Simulation summary

Compound & Space group & System & Theory & Remark & Result & expt. \\
\hline
kalininite (zinc thiochromite) & - & -1.5% uniaxial strain along [001], other dimensions held & GGA-PBE & without LO-TO splitting & highest phonon wavenumber at q = 0 (without LO–TO splitting) 374 cm-1 & - \\
ReZrH6 & R3m, #160 & - & r²SCAN & - & density 6.54 g/cm^3; E_compound − E_competing phases 155 meV atom⁻¹; cohesive energy per atom 3.49 eV per atom; Fermi-level density of states 0.21 per eV per atom & - \\
BeCN2 & I-42d, #122 & - & the Bethe-Salpeter equation (on r2SCAN's bands) & - & S_1 exciton binding energy (BSE) 1.254 eV; splitting between the lowest singlet and the lowest bright exciton 322 meV; first bright exciton's total oscillator strength 0.70 per nm³; first bright exciton's oscillator strength in its most strongly absorbed polarisation 2.1 per nm³; exciton singlet–triplet splitting 679.7 meV & - \\
Ir3LuB & Pm-3m, #221 & - & r²SCAN & - & theoretical band gap E_g 0.00 eV & - \\
K3TeO3F3 & R3, #146 & - & r2SCAN+rVV10 & - & volume per atom 16.7 Å³ per atom & - \\
CdPd2Li & P4/mmm, #123 & - & r²SCAN & - & density 8.92 g/cm^3; E_compound − E_competing phases 6 meV atom⁻¹; cohesive energy per atom 3.17 eV per atom; Fermi-level density of states 0.27 per eV per atom & - \\
Fe3Sr8N8 & C2/m, #12 & - & r²SCAN & - & density 4.56 g/cm^3; E_compound − E_competing phases 13 meV atom⁻¹; cohesive energy per atom 4.29 eV per atom; Fermi-level density of states 0.25 per eV per atom & - \\
AlGa5P6 & P3m1, #156 & -1% uniaxial strain along [1-100] & GGA-PBE & - & hole effective mass (harmonic mean over directions) 0.270 m0; E_strain 0.909 meV atom⁻¹; applied uniaxial stress (σ > 0 for tension) -1.312 GPa & - \\
calcium fluoride & Fm-3m, #225 & +1.2% biaxial strain in the (001) plane & PET-OMat-S+D3(BJ) (machine-learned potential) & - & E_strain 2.174 meV atom⁻¹; mean in-plane normal stress in the tension-positive convention 2.090 GPa & - \\
RbOH & Cmc21 & - & HSE & - & theoretical band gap E_g 5.46 eV & - \\
RuRbBrF5 & P2_1/m, #11 & - & r2SCAN+rVV10 & - & largest site-resolved magnetic moment 1.44 Bohr magnetons; saturation magnetization 0.00 T; energy by which FM order is favored over the best competing order -73.1 meV per magnetic atom & - \\
Hg3OBF7 & P3, #143 & - & r2SCAN+rVV10 & - & density 5.62 g/cm^3; E_compound − E_competing phases 47 meV atom⁻¹; cohesive energy per atom 3.36 eV per atom & - \\
BeTe & F-43m & at 4 GPa & PET-OMat-S (machine-learned potential) & - & volume per atom 21.3 Å³ per atom & - \\
CsCl-type cobalt aluminide & - & +1.5% uniaxial strain along [110] & SevenNet-l3i5 (machine-learned potential) & without LO-TO splitting & highest phonon wavenumber at q = 0 (without LO–TO splitting) 309 cm-1 & - \\
SnGe2Te3 & Cm & (010) surface, 4.3 Å film & r²SCAN & doubtful: it includes the strain energy of another functional's geometry & surface formation energy 0.20 J m⁻² & - \\
RuWTiC & P6_3mc, #186 & - & PW91 & - & volume per atom 12.9 Å³ per atom & - \\
KI3O8 & P-421m & - & r²SCAN & - & theoretical minimum direct band gap 3.48 eV & - \\
Al5AgMoW & P4/mmm, #123 & - & EAM (force field) & - & frequency of the lowest Γ-point optical mode (negative values denote imaginary frequencies) 66.75 cm-1 & - \\
Cs8Hf4AsF21 & P3m1 & - & r²SCAN & - & density 5.16 g/cm^3; E_compound − E_competing phases 31 meV atom⁻¹; cohesive energy per atom 5.01 eV per atom & - \\
L12 NiFe3 & - & - & r²SCAN & - & volume per atom 11.7 Å³ per atom & - \\
delta-HAlO2 & Pmn2_1, #31 & +3% biaxial strain in the (001) plane & GGA-PBEsol & doubtful & hole effective mass (harmonic mean over directions) 1.096 m0 & - \\
ZrHfN2 & P-6m2, #187 & - & GGA-PBE & - & E_form -1.70 eV per atom & - \\
BiMgTe2I & C2/m & - & r²SCAN & - & theoretical band gap E_g 1.72 eV & - \\
ThCeO4 & P4/mmm, #123 & - & the Wannier-Mott model (on r2SCAN's masses and permittivity) & - & E_b (Wannier-Mott) 0.429 eV; exciton Bohr radius (Wannier-Mott model) 2.9 Å & - \\
ReCo2O6 & P4_2/mnm, #136 & - & r²SCAN & - & net magnetic moment μ 0.00 Bohr magnetons per atom & - \\
SrAu2Si2 & I4/mmm & - & GGA-PBEsol & - & volume per atom 19.4 Å³ per atom & volume 19.36 Å³/atom (diffraction) \\
K2CrCl4 & P-1 & - & r2SCAN+rVV10 & - & density 2.28 g/cm^3; E_compound − E_competing phases 105 meV atom⁻¹; cohesive energy per atom 3.40 eV per atom & - \\
AuScSb2 & P-3m1, #164 & - & r2SCAN+rVV10 & - & net magnetic moment μ 0.00 Bohr magnetons per atom & - \\
NbIrBe & Pnma & - & r²SCAN & - & density 12.14 g/cm^3; E_compound − E_competing phases 55 meV atom⁻¹; cohesive energy per atom 6.37 eV per atom; Fermi-level density of states 0.56 per eV per atom & - \\
SnTeO4 & Cmmm, #65 & - & GGA-PBE & - & frequency of the lowest Γ-point optical mode (negative values denote imaginary frequencies) -83.65 cm-1; mean electronic dielectric constant ε_∞ 7.113; long-wavelength index of refraction (isotropic average) 2.667 & - \\
half-Heusler TiNiSn & F-43m & at 5 GPa & MS2 & - & electron effective mass 0.68 m0 & TiNiSn (half-Heusler, F-43m): electron mass 1.9 m_e (polycrystal, 1.3e+19 carriers per cm³, 298 K, density-of-states, derived from Seebeck coefficient and carrier density, minor Ti6Sn5 and Sn phases, Seebeck and Hall) \\
RuZrSi & P-62m, #189 & - & r²SCAN & - & E_form -0.99 eV per atom & - \\